Compound & Symmetry & System & measured & Method & Remark & Enthalpy of formation [eV/atom] \\
\hline
TiCaN$_2$ & No. 33 & - & - & r²SCAN & - & -1.63 \\
Na2Zn3GeP4 & Cm & - & - & r²SCAN & - & -0.40 \\
VN$_4$ & No. 2 & - & - & r²SCAN+D3(BJ) & not the ground state & 0.12 \\
Pd$_2$Rb$_3$Br$_7$ & No. 139 & - & - & r²SCAN+rVV10 & - & -1.23 \\
Cs2Tm2HfTe6 & C2/m & - & - & r²SCAN+rVV10 & - & -1.45 \\
ThPbI$_6$ & No. 163 & - & - & r²SCAN+rVV10 & - & -1.11 \\
C$_6$H$_{22}$N$_4$OS$_3$Sn & No. 2 & - & - & r²SCAN+rVV10 & - & -0.30 \\
Sc$_3$SbP & No. 59 & - & - & r²SCAN & - & -1.18 \\
RbYIn2Cl6 & R3 & - & - & r²SCAN+rVV10 & - & -1.93 \\
In3Ga2AlP2As4 & P1 & - & - & HSE & - & -0.42 \\
RbBeInI4 & P21/m & - & - & r²SCAN+rVV10 & - & -0.93 \\
Sc$_4$BiTe$_3$ & No. 65 & - & - & r²SCAN+rVV10 & - & -1.19 \\
Ga7AsSb6 & R3m & - & - & PET-MAD-S 1.6 (machine-learned potential) & - & -0.25 \\
ordered In$_{0.2}$Al$_{0.8}$N & No. 82 & - & - & LDA & doubtful: it includes the strain energy of another functional's geometry & -1.36 \\
LaPu2F11 & Ibam & - & - & r²SCAN+U & - & -4.02 \\
NaBi5Nb4O18 & Cm & - & - & r²SCAN & - & -2.21 \\
half-Heusler niobium iron antimonide & - & - & - & RPBE & - & -0.30 \\
lanthanum cobalt oxide & No. 167 & - & formation enthalpy -1232 kJ/mol (powder, 298.15 K, acid solution calorimetry) & r²SCAN+U & - & -2.55 \\
SnTiS$_4$ & No. 115 & 2 + 2 superlattice & - & PET-OMat-S (machine-learned potential) & - & -0.79 \\
silver gallium oxide & No. 160 & - & - & r²SCAN & - & -1.34 \\
monoclinic Na$_{2}$Tl(CO$_{3}$)(PO$_{4}$) & P2$_{1}$/m & - & - & r²SCAN & - & -1.85 \\
ordered Hf$_{0.5}$Ti$_{0.5}$ & No. 63 & - & - & r²SCAN & - & 0.02 \\
Mo$_2$W & No. 63 & - & - & r²SCAN & - & 0.00 \\
SnMgPbTe$_3$ & No. 44 & - & - & GGA-PBEsol & - & -0.48 \\
NiIrZrSi$_2$ & No. 119 & - & - & HSE & - & -0.97 \\
quaternary Heusler SnNiCoMn & - & - & - & r²SCAN & - & -0.22 \\
gallium orthoarsenate & No. 65 & - & GaAsO4 (P3121): formation enthalpy -240.6 kcal/mol (298 K) & SevenNet-0 (machine-learned potential) & - & -1.46 \\
Nb6GeSb & Pm-3 & - & - & r²SCAN & - & -0.33 \\
Nb$_3$TeSe$_5$ & No. 8 & - & - & r²SCAN+D3(BJ) & - & -0.90 \\
UPa$_2$NaO$_8$ & No. 22 & - & - & r²SCAN & - & -3.58 \\
VMgLiO$_4$ & No. 63 & - & - & r²SCAN+rVV10 & - & -2.77 \\
Pd$_3$CuO$_4$ & No. 69 & - & - & r²SCAN+U & - & -0.71 \\